Calculated properties

Compound & Space group & System & Theory & Remark & Result & experiment \\
\hline
baddeleyite (zirconium(IV) oxide) & - & substitutional C on the O site complexed with substitutional C on the O site & PBE0 & a level of C_O–C_O may be missing & metastable (1-/0) acceptor level above the valence band 4.48 eV; metastable (2-/1-) double acceptor level above the valence band 4.48 eV & - \\
IrRhTi$_4$ & P4/mmm, #123 & 193Ir Mössbauer spectrum & DFT (r2SCAN) & - & iridium isomer shift referenced to metallic iridium 1.42 mm/s & - \\
zinc telluride & P6$_4$22, #181 & +2.25% [0001] uniaxial strain & DFT-PBEsol & - & lowest zone-center optical phonon frequency (negative if imaginary) 43.10 cm⁻¹ & - \\
Ir$_3$FeBa$_2$O$_{12}$ & R$\bar{3}$m, #166 & - & DFT (r2SCAN) & - & incompressibility 124 GPa & - \\
GaZn$_2$AgTe$_4$ & I$\bar{4}$2m, #121 & - & r²SCAN + SOC & - & Seebeck coefficient along a at zero doping and T = 600 K -557 uV/K; Seebeck coefficient along a at zero doping and T = 900 K -347 uV/K; undoped c-axis Seebeck coefficient at 600 K -554 uV/K; undoped c-axis Seebeck coefficient at 900 K -336 uV/K & - \\
GaIr$_2$Zr$_2$ & Immm, #71 & - & DFT (r2SCAN) & - & R(450 nm) 43 %; R(550 nm) 39 %; R(633 nm) 49 %; R(650 nm) 52 % & - \\
Sc2MgNi2 & P4/mbm & - & DFT (r2SCAN) & metallic, and in good metals electrons carry most of the heat & bulk modulus divided by modulus of rigidity 3.57; longitudinal elastic wave velocity (v$_l$) 5.24 km s⁻¹; S-wave velocity V$_S$ 2.37 km s⁻¹; average sound velocity 2.67 km s⁻¹; Debye temperature T$_D$ 309 K; minimum lattice thermal conductivity κ$_{min}$ 0.84 W/m-K & - \\
AlSc$_6$As$_2$Se$_3$ & C2/m, #12 & - & DFT (r2SCAN) & - & number of electrons in occupied 4p states per As atom 4.1; occupied As 4p band center relative to the Fermi level -3.35 eV; number of electrons in occupied 4p states per Se atom 4.8; occupied Se 4p band center relative to the Fermi level -4.73 eV & - \\
Bi$_2$Se$_2$S & Pnma, #62 & - & strained cells' levels (r²SCAN, without spin-orbit coupling) & - & deformation potential constant E$_1$ for electrons 2.0 eV & - \\
HfTl$_2$Se$_3$ & P2$_1$/m, #11 & Hf self-interstitial & r²SCAN+rVV10 with HSE06 band edges & further charges may be stable & emission FWHM at 300 K for electron capture in charge state +3 0.23 eV & - \\
Pb$_3$Ba & R$\bar{3}$m, #166 & +0.75% [0001] uniaxial strain & PBEsol+D3(BJ) & - & theoretical band-gap energy 0.00 eV & unstrained Pb3Ba (R-3m): band gap = 0 eV (a metal, no gap) \\
Sc3GeS2 & Immm & (010) surface & DFT (r2SCAN) & - & work function φ 3.25 eV & - \\
amorphous Ge$_{0.25}$Si$_{0.07}$Sb$_{0.2}$Te$_{0.48}$ & - & - & r²SCAN+rVV10 & a learned potential made the glass; this method failed its lab check; its conductivities tend to be low & harmonic (Allen-Feldman) thermal conductivity at 100 K 0.133 W/m-K; harmonic (Allen-Feldman) thermal conductivity at 150 K 0.138 W/m-K; harmonic (Allen-Feldman) thermal conductivity at 200 K 0.140 W/m-K; harmonic (Allen-Feldman) thermal conductivity at 250 K 0.141 W/m-K; harmonic (Allen-Feldman) thermal conductivity at 400 K 0.142 W/m-K; harmonic (Allen-Feldman) thermal conductivity at 500 K 0.143 W/m-K & - \\
Ba6Sc2Al4O15 & P2/c & self-trapped hole & DFT (r2SCAN) & - & self-trapping energy E$_{ST}$ 0.86 eV; trap level above the valence band edge 2.38 eV; lattice distortion energy 1.52 eV & - \\
Mg3TeO6 & R3 & - & DFT (r2SCAN) & - & G-modulus 87.7 GPa; Young's modulus of elasticity 220 GPa; lateral contraction ratio ν 0.26; ρ$_{calc}$ 4.65 g/cc; inverse volume compressibility 151 GPa; elastic anisotropy (universal index) 0.14 & Mg3TeO6 (rhombohedral Mg3TeO6 type, R-3): density = 4.47 g/cm³ (X-ray density) \\
MnAgCl$_4$ & C2/c, #15 & - & hybrid DFT (HSE06) & - & max abs(m) in Mn atomic spheres 3.79 Bohr magnetons & - \\